DFT results

NpLi$_8$O$_6$ (R-3) by r2SCAN => computed E$_g$ (direct) 1.77 eV, computed electronic band gap E$_g$ with SOC included 1.68 eV
2H-GaAgO$_2$ by r2SCAN => computed E$_g$ (direct) 2.32 eV; vs experimental value: GaAgO2 (β, Pna21): band gap = 2.1 eV
CrHgRbF$_6$ (P312) by HSE06 => computed E$_g$ (direct) 4.15 eV, computed electronic band gap E$_g$ with SOC included 4.11 eV
Cd$_2$MgSb$_6$ (F222) by HSE06 => computed E$_g$ (direct) 0.69 eV
MgSiAs$_2$ (Pna2$_1$) by r2SCANh => computed E$_g$ (direct) 2.44 eV, density 3.59 g/cm^3, signed distance to the hull of all other phases (positive above) -20 meV per atom; vs experimental value: MgSiAs2 (I-42d): optical gap = 1.83 eV (at an unstated temperature)
GaCaBaF$_7$ (P2/c) by r2SCAN => computed E$_g$ (direct) 7.12 eV
BeSrKCl$_5$ (C2/c) by HSE06 => computed E$_g$ (direct) 6.80 eV, computed electronic band gap E$_g$ with SOC included 6.79 eV
IrSiS (P2$_1$/c) by HSE06 => computed E$_g$ (direct) 1.97 eV, computed electronic band gap E$_g$ with SOC included 1.78 eV
Mo$_2$YCsO$_8$ (P2/c) by HSE06 => computed E$_g$ (direct) 5.03 eV, computed electronic band gap E$_g$ with SOC included 5.03 eV
rutile-type FeF$_2$ by BEEF-vdW => computed E$_g$ (direct) 0.66 eV
UCs$_2$Br$_4$F$_2$ (C2/m) by HSE06 => computed E$_g$ (direct) 3.52 eV
BiScSe3 (P21/m) by HSE06 => computed E$_g$ (direct) 1.90 eV, computed electronic band gap E$_g$ with SOC included 0.84 eV, computed direct band gap with SOC 1.18 eV
DyAlO3 (Pnma) by HSE06 (remark: 4f levels left out) => computed E$_g$ (direct) 7.46 eV
LiCs$_2$PO$_4$ (Cmc2$_1$) by HSE06 => computed E$_g$ (direct) 6.30 eV, computed electronic band gap E$_g$ with SOC included 6.30 eV
K$_3$BrF$_6$ (P2$_1$/c) by HSE06 => computed E$_g$ (direct) 5.03 eV, computed electronic band gap E$_g$ with SOC included 4.97 eV
CdPbS$_2$ (R-3m) by HSE06 => computed E$_g$ (direct) 1.76 eV, computed electronic band gap E$_g$ with SOC included 1.38 eV, computed direct band gap with SOC 1.52 eV
C$_7$H$_3$N$_2$O$_6$Rb (C2/c) by r2SCAN+rVV10 => computed E$_g$ (direct) 1.96 eV
PbF4 (I4/mmm) by HSE06 => computed E$_g$ (direct) 4.33 eV
Am$_2$FrF$_8$ (C2/m) by HSE06 => computed E$_g$ (direct) 0.14 eV
PrPmO$_4$ (Cm) by r2SCAN (remark: 4f levels left out) => computed E$_g$ (direct) 4.31 eV
BiAg$_2$YS$_4$ (P2/m) by HSE06 => computed E$_g$ (direct) 2.08 eV, computed electronic band gap E$_g$ with SOC included 1.04 eV, computed direct band gap with SOC 1.80 eV
CuSe2O5 (Pbcn) by HSE06 => computed E$_g$ (direct) 3.04 eV
ordered Hg$_2$GaTe$_3$I$_{0.5}$Br$_{0.5}$ (Pm) by r2SCAN+rVV10 => computed E$_g$ (direct) 0.62 eV
ZnBaP$_2$O$_7$ (P-1) by r2SCAN => computed E$_g$ (direct) 5.26 eV
AgNa$_2$SbCl$_6$ (R3) by HSE06 => computed E$_g$ (direct) 3.88 eV, computed electronic band gap E$_g$ with SOC included 3.29 eV, computed direct band gap with SOC 3.66 eV
NiYbO$_3$ (P2$_1$/c) by HSE06 => computed E$_g$ (direct) 1.26 eV
NaNbF5 (C2/c) by HSE06 => computed E$_g$ (direct) 2.17 eV
GaInFeO$_4$ (Imma) by r2SCAN+U => computed E$_g$ (direct) 0.76 eV
ZnBi$_2$B$_2$O$_7$ (Pba2), geometry: r2SCAN by G0W0@PBE => computed E$_g$ (direct) 4.31 eV
NbNiBiPbO$_6$ (R3) by r2SCAN+U => computed E$_g$ (direct) 2.74 eV
AlNaI$_4$ (Pnma) by HSE06 => computed E$_g$ (direct) 4.51 eV
GaAg$_2$SbSe$_4$ (I-4) by HSE06 => computed E$_g$ (direct) 1.73 eV, computed electronic band gap E$_g$ with SOC included 1.30 eV, computed direct band gap with SOC 1.59 eV